Mg2Cd2S3Se in Cmmm, +2% biaxial strain in the (010) plane, other dimensions held
functional: PBEsol+D3(BJ)
lowest optical phonon at the zone centre (negative if imaginary): -75.69 cm⁻¹

Cr3SeI7 in P3m1
functional: r2SCAN+rVV10
density: 5.42 g/cm³
energy above competing phases: 31 meV/atom
cohesive energy: 2.83 eV/atom

HfTa2B6 in C2/m
functional: GGA-PBE
calculated band gap: 0.00 eV

sudburyite (PdSb) in P63/mmc
functional: PET-OMAD-S (machine-learned potential)
shear modulus (Hill average): 28.88 GPa
Young's modulus (Hill average): 79.78 GPa
elastic constant C11: 139.0 GPa
elastic constant C12: 102.2 GPa
elastic constant C13: 90.38 GPa
elastic constant C33: 164.9 GPa

rock-salt SrS in Fm-3m, at 6 gigapascals
functional: CHGNet 0.3.0 (machine-learned potential)
volume: 24.9 Å³ per atom
expt.: SrS (Fm-3m) at ambient pressure: volume 27.26 Å³/atom (diffraction)

Zn6SiO8 in P-42m
functional: a calculation of effective masses (r2SCAN on HSE06's structure, without spin-orbit coupling)
mean hole mass: 2.96 mₑ
density-of-states mass of the electrons: 0.30 mₑ
electron mass in the lightest direction: 0.30 mₑ
electron mass in the heaviest direction: 0.32 mₑ
electrons' distance to the next band at their edge: 3.02 eV
density-of-states mass of the holes: 6.03 mₑ

NbSiSb in P4/nmm
functional: r2SCAN+rVV10
volume: 18.1 Å³ per atom

Ti2AlN in P63/mmc
functional: GGA-PBEsol
resistivity from phonons at 300 K (in the basal plane): 16.56 μΩ cm
resistivity from phonons at 300 K (along c): 22.42 μΩ cm
electron-phonon coupling constant λ: 0.266
electrons' mean free path at 300 K: 8.685 nm
expt.: resistivity 25 μΩ cm (300 K, residual resistivity ratio 8.6), resistivity 25 μΩ cm (ceramic)

hafnium zirconium titanium nitride (HfZrTiN3) in I4mm
functional: RPBE
density of states within about 0.2 eV of the Fermi level: 0.345 states/eV per atom

Pb2(BO3)I in P321
functional: r²SCAN
magnetic moment: 0.00 μB per atom

TaMoS2Se2 in P3m1
functional: r2SCAN+rVV10
density of states within about 0.2 eV of the Fermi level: 0.412 states/eV per atom

Y3C5 in Cmmm
functional: r²SCAN
density: 5.02 g/cm³
cohesive energy: 6.44 eV/atom
states at Fermi level: 0.341 per eV per atom

Pb3C12ClF5 in P1
functional: r²SCAN
volume: 14.0 Å³ per atom

KNaV2O6 in C2/c
functional: r²SCAN
remark: without LO-TO splitting
highest zone-center phonon: 990 cm⁻¹

nickel indium fluoride (NiInF6) in C2
functional: r2SCAN+U
largest atomic moment: 0.94 μB
magnetisation: 0.00 T
lead of parallel spins over the best other order: -1 meV per magnetic atom

Fe2NiRh intermetallic in P4/mmm
functional: r²SCAN
largest atomic moment: 3.26 μB
magnetisation: 1.86 T
size of the spin polarisation at Fermi level: 68 %
lead of parallel spins over the best other order: 53 meV per magnetic atom

hexagonal MnNiGe in P63/mmc
functional: r²SCAN
bulk modulus: 138 GPa

ZrSSe in P-3m1, sheet, 3 layers
functional: LDA
cleavage energy: 0.23 J/m²

cesium lithium beryllium chloride (CsLiBeCl4) in Ama2
functional: GGA-PBE
volume: 30.3 Å³ per atom

Sc3Ga3Al2O12 in Ia-3d
functional: r²SCAN
highest zone-centre line's slope with pressure: 4.33 cm⁻¹ per GPa
highest zone-centre line's Grüneisen parameter: 0.97
highest Raman-active line's slope with pressure: 4.33 cm⁻¹ per GPa
least Grüneisen parameter of a zone-centre line above 50 cm⁻¹: 0.06
bulk modulus under hydrostatic pressure: 186 GPa
highest vibration at Γ, without the longitudinal shift: 824 cm⁻¹

MgHg2S2Se in P3m1
functional: GLLB-SC
hole mass (harmonic mean over directions): 0.206 m_e

monoclinic Li2ZrF6 in P21/c
functional: r²SCAN
static dielectric constant: 9.0

MgGeN2 in R3m, biaxially strained by -0.75% in the (0001) plane
functional: GGA-PBEsol
shear modulus (Hill average): 70.56 GPa
Young's modulus (Hill average): 182.2 GPa
elastic constant C11: 274.5 GPa
elastic constant C12: 100.5 GPa
elastic constant C13: 62.34 GPa

BeCdSSe in P3m1
functional: PBEsol on HSE06 bands+SOC
electron mobility at 300 K (mean over directions): 337.3 cm²/(V s)
electron mobility at 300 K (in the basal plane): 274.4 cm²/(V s)
electron mobility at 300 K (along c): 463.2 cm²/(V s)
electron mobility at 300 K (in the strained plane, on average): 274.4 cm²/(V s)
electron mobility at 300 K (normal to the strained plane): 463.2 cm²/(V s)
hole mobility at 300 K (mean over directions): 63.26 cm²/(V s)